With r2SCAN, we obtain for Si1 Ta1 Ti1 (space group P4/mbm, #127) a compression modulus of 188 GPa.

With HSE06, we obtain for beta-CuCNS (space group R3m, #160) ((10-10) plane strained biaxially by -2%) a calculated bandgap of 3.39 eV. Measurements on unstrained CuCNS (beta, hexagonal (rhombohedral), R3m) find a band gap of 3.6 eV (powder, UV-visible absorption).

Calculations on a complex of Mg replacing In and Se replacing P in cubic indium(III) phosphide (space group F-43m, #216) with HSE06 yield a pairing energy (Fermi energy at the valence band edge, positive means attraction) of 0.54 eV, a pairing energy (Fermi energy at mid-gap, positive means attraction) of 0.54 eV, a pairing energy (Fermi energy at the conduction band edge, positive means attraction) of 0.54 eV and a pairing energy (neutral pair from neutral constituents, positive means attraction) of 1.89 eV.

Calculations on C2H3As (space group Cmc21, #36) with HSE06+BSE yield a lowest direct exciton binding energy of 2.173 eV and a first bright exciton energy EX of 3.465 eV.